Computed values

crystal  space group  functional  result  observed
RuRhCuSi  F-43m  r²SCAN  optical dielectric constant (real part, 633 nm) -1.4; imaginary permittivity ε″ at 633 nm 15  -
MnAu5Al2  Pbam, orthorhombic  r²SCAN  principal component of the electric field gradient at the manganese site 1.34 ×10²¹ V/m²; asymmetry parameter η of the Mn EFG tensor 0.21; unsigned quadrupole coupling constant (QCC) of Mn 10.7 MHz; highest nuclear quadrupole resonance frequency of manganese 3.17 MHz; principal component of the electric field gradient at the aluminum site -0.70 ×10²¹ V/m²; asymmetry parameter η of the Al EFG tensor 0.45  -
Bi2TeO6  P21/c, monoclinic  r²SCAN  convex hull distance ΔE_hull 27 meV atom⁻¹; cohesive energy 3.89 eV atom⁻¹; crystal density 7.30 g/cc; SOC-corrected formation energy -1.128 eV atom⁻¹  -
Sr2Mn3Sb2O2  I4/mmm, tetragonal  r²SCAN  Drude plasma frequency 1.22 eV; v_F,rms 2.15 ×10⁵ m/s; bulk resistivity × electron mean free path 94.4 ×10⁻¹⁶ Ω m²; lowest Drude plasma frequency 0.19 eV; ħω_p (max) 1.49 eV; ρλ product along the best axis 64.1 ×10⁻¹⁶ Ω m²  -
Sr2Pd2Ga3  C2/m, monoclinic  r²SCAN  density of electronic states at ε_F 0.39 per eV per atom  -
B7AlN4P4  P3m1, trigonal  PET-OMat-S (machine-learned potential)  mean atomic volume 9.5 Å³ per atom  -
La2ScTiS6  P21/c, monoclinic  r²SCAN  electron band mass 2.60 m0  -
Pd12Cu3Ga  P4/mmm, tetragonal  r²SCAN  density of electronic states at ε_F 1.02 per eV per atom  -
La4RhPS2  P2/m  r2SCAN+rVV10  mean atomic volume 26.3 Å³ per atom  -
LaRuGa5  P4/mmm, tetragonal  r²SCAN  average partial charge on lanthanum by Bader partitioning 1.27 e; average partial charge on ruthenium by Bader partitioning -0.94 e; average partial charge on gallium by Bader partitioning -0.07 e  -
CaAg2Te2  P-3m1, trigonal  HSE06  computed bandgap energy 1.79 eV  -
Pt3Sn  Fm-3m, cubic  r²SCAN  mean atomic volume 16.6 Å³ per atom  Pt3Sn (Pm-3m): volume = 16.00 Å³/atom (diffraction)